Compound  Space group  Case  Functional  Remark  Result  experiment
Sc3TiC2S2  P3m1, No. 156  -  DFT (r2SCAN)  -  Sc 3d electron count per atom (filled states) 1.8; Ti 3d electron count per atom (filled states) 2.7; EF-referenced center of mass of the occupied Ti 3d partial DOS -3.12 eV; C 2p electron count per atom (filled states) 3.5; EF-referenced center of mass of the occupied C 2p partial DOS -2.48 eV; S 3p electron count per atom (filled states) 4.8  -
Cr2N  I41/amd  -  DFT (r2SCAN)  -  spectral position of the reflectivity minimum 410 nm; reflectance at the dip 39 %  -
Im-3m Cr(100) on C2/c CaGa4O7(100)  -  -  r2SCAN+rVV10  this method failed a lab check: work of separation  work of separation 2.49 J/m^2  -
MAX-phase Nb2GaC  -  substitutional Bi impurity at the Nb site (Bi_Nb), substituted fraction x = 1/16  DFT (r2SCAN)  -  lattice parameter a 3.158 Å; cell length c 13.78 Å; mean dopant–neighbour distance over the 3 closest atoms 2.705 Å; per-atom volume change ΔV/V0 2.965 %  -
Na2CrBr4  C2/m, No. 12  -  r2SCAN+U+rVV10 shifted to the HSE06 gap  -  absorption threshold for vertical transitions at α = 1 μm⁻¹ 3.18 eV; computed absorption threshold measured from the band-gap energy 0.08 eV; absorption threshold for vertical transitions at α = 10 μm⁻¹ 5.17 eV; direct optical absorption coefficient α at λ = 589 nm 0.00 per μm; ideal solar conversion efficiency of a 0.5 micron thick PV cell without phonon-assisted absorption 1.6 %  -
GaN/amorphous Y0.6Ge0.4O1.7 interface  -  -  r2SCAN with hybrid band edges  a learned potential made the glass; this method failed a lab check: barrier for electrons  barrier height for electrons going from GaN to Y0.6Ge0.4O1.7 1.30 eV  -
Cu2HgSnSe2S2  C2  -  DFT (r2SCAN)  -  vibrational Helmholtz free energy at 50 K 27 meV atom⁻¹; vibrational Helmholtz free energy at 100 K 21 meV atom⁻¹; vibrational Helmholtz free energy at 200 K -3 meV atom⁻¹; vibrational Helmholtz free energy at 298 K -38 meV atom⁻¹; vibrational Helmholtz free energy at 600 K -189 meV atom⁻¹; vibrational Helmholtz free energy at 1000 K -448 meV atom⁻¹  -
LaScNpO6  P-31c, No. 163  -  r2SCAN+U  -  fully spin-polarised energy range at the top of the valence band 0.17 eV; opposite-spin CBM relative to the overall CBM 0.13 eV  -
Cd3Be2S4Te  R3m, No. 160  -  hybrid DFT (HSE06)  -  effective mass of electrons 0.22 m_0  -
AgHf2Ti  P4/mmm  -  hybrid DFT (HSE06)  -  lowest ω_opt(Γ) (< 0 if imaginary) 92.64 cm⁻¹  -
Mo2RhPt5  Amm2  -  DFT (r2SCAN)  -  unscreened plasma frequency 4.10 eV; √⟨v_F²⟩ 3.99 ×10⁵ m/s; ρ0 × λ 13.4 ×10⁻¹⁶ Ω m²; lowest Drude plasma frequency 2.52 eV; maximum plasma energy ħω_p 4.70 eV; resistivity–mean free path product along the best axis 10.5 ×10⁻¹⁶ Ω m²  -
ordered Mg0.5Zn0.5Se  Cm, No. 8  Mg vacancy (V_Mg), on the 2a site, fractional coordinates 0, 0, 0  r2SCAN+rVV10 with HSE06 band edges  -  trap level Et − Ev (2-/-) 1.60 eV; trap depth Ec − Et (2-/-) 1.39 eV  -
α-TiAu  -  -  BLYP  -  density of states N(E) averaged over approximately EF ± 0.4 eV 0.624 states/eV per atom  -
Ti5TaIn4  P4/mmm  -  DFT (r2SCAN)  -  In 5p electron count per atom (filled states) 2.5; EF-referenced center of mass of the occupied In 5p partial DOS -3.20 eV  -
InAs (110)/CuAlTe2 (110) stack, coincidence cell 3  -  -  r2SCAN+rVV10  -  work of separation 0.53 J/m^2; shortest interatomic distance across the interface 2.39 Å; interfacial dipole shift -0.09 eV  -
LaLuO3  R-3, No. 148  -  hybrid DFT (HSE06)  -  computed largest energy gap near the Fermi level 5.411 eV; computed highest occupied to lowest unoccupied eigenvalue gap 5.411 eV  LaLuO3 (Pnma): optical gap = 5.6 eV (at an unstated temperature, on a single crystal)